r2SCAN+D4 run on triclinic PI3Cl6 (space group P1, #1) finished: volume = 35 Å³/atom
DFT (r2SCAN) run on trigonal CaMgMo2O8 (space group P-3m1, #164) finished: volume = 15 Å³/atom
DFT (r2SCAN) run on tetragonal K2PdH4 (space group I4/mmm, #139) finished: volume = 19 Å³/atom
DFT-PBEsol run on hexagonal KZnAs (space group P63/mmc, #194) finished: volume = 26 Å³/atom [measured: volume 26.43 Å³/atom (diffraction)]
r2SCAN+rVV10 run on rhombohedral NaLi3N (space group R3m, #160) finished: volume = 16 Å³/atom
DFT (r2SCAN) run on trigonal AgNiAl3 (space group P3m1, #156) finished: volume = 15 Å³/atom
DFT-PBEsol run on Li4Ag2In (space group Cmmm) finished: volume = 19 Å³/atom
DFT (r2SCAN) run on CaHg2 (space group I4/mmm) finished: volume = 25 Å³/atom